DFT results

1. Ca6GaSb2 [P-62m]: r2SCAN+rVV10 energy above hull 22 meV/atom, cohesive energy 3.27 eV/atom, states at Fermi level 0.27 per eV per atom, unenhanced Sommerfeld coefficient 5.76 mJ/(mol K²), density 3.35 g/cm³, formation energy with spin-orbit coupling -0.830 eV/atom
2. YScPd2Al4 [Amm2]: r2SCAN energy above hull 10 meV/atom, cohesive energy 4.66 eV/atom, states at Fermi level 0.43 per eV per atom, unenhanced Sommerfeld coefficient 8.16 mJ/(mol K²), density 5.21 g/cm³
3. Hf5Ga3 [P63/mcm]: r2SCAN energy above hull 0.0 meV/atom, cohesive energy 5.55 eV/atom, states at Fermi level 0.67 per eV per atom, unenhanced Sommerfeld coefficient 12.56 mJ/(mol K²), density 11.74 g/cm³, formation energy with spin-orbit coupling -0.513 eV/atom [measured: formation enthalpy -363.2 kJ/mol (298 K, direct synthesis calorimetry)]
4. LaRh5SbP2 [P4/mmm]: r2SCAN energy above hull 78 meV/atom, cohesive energy 5.36 eV/atom, states at Fermi level 0.31 per eV per atom, unenhanced Sommerfeld coefficient 6.57 mJ/(mol K²), density 8.42 g/cm³, formation energy with spin-orbit coupling -0.860 eV/atom
5. Ca4MgAl2 [R-3m]: r2SCAN energy above hull 66 meV/atom, cohesive energy 2.60 eV/atom, states at Fermi level 0.73 per eV per atom, unenhanced Sommerfeld coefficient 12.04 mJ/(mol K²), density 1.86 g/cm³
6. MnCu3Au3 [P63/m]: r2SCAN energy above hull 97 meV/atom, cohesive energy 3.65 eV/atom, states at Fermi level 0.31 per eV per atom, unenhanced Sommerfeld coefficient 5.18 mJ/(mol K²), density 13.37 g/cm³, formation energy with spin-orbit coupling -0.065 eV/atom
7. Ba3Au8Ga3 [C2/m]: r2SCAN energy above hull 62 meV/atom, cohesive energy 3.59 eV/atom, states at Fermi level 0.49 per eV per atom, unenhanced Sommerfeld coefficient 16.2 mJ/(mol K²), density 11.04 g/cm³, formation energy with spin-orbit coupling -0.593 eV/atom
8. SrIr2 [P63/mmc]: r2SCAN energy above hull 56 meV/atom, cohesive energy 5.67 eV/atom, states at Fermi level 0.74 per eV per atom, unenhanced Sommerfeld coefficient 5.25 mJ/(mol K²), density 13.79 g/cm³, formation energy with spin-orbit coupling -0.327 eV/atom [measured: SrIr2 (Fd-3m): Sommerfeld coefficient 15.51 mJ/(mol K²) (by heat capacity, on a polycrystal)]